Calculated properties

trigonal SnWMoS6 (tin tungsten molybdenum sulfide) (P3m1) by r²SCAN+rVV10 => average volume per atom 19.6 Å3/atom
tetragonal Ti-Au compound Ti3Au (P4/mmm), biaxial ε∥ = -1%, (001) plane by PBEsol => average volume per atom 16.4 Å3/atom; vs expt.: unstrained Ti3Au (Pm-3m): volume = 17.83 Å³/atom (diffraction)
cubic MgBe3Se4 (magnesium beryllium selenide) (P-43m) by rSCAN => average volume per atom 19.3 Å3/atom
tetragonal Ag-La compound AgLa2 (P4/mmm) by MACE-MPA-0 (machine-learned potential) => average volume per atom 30.8 Å3/atom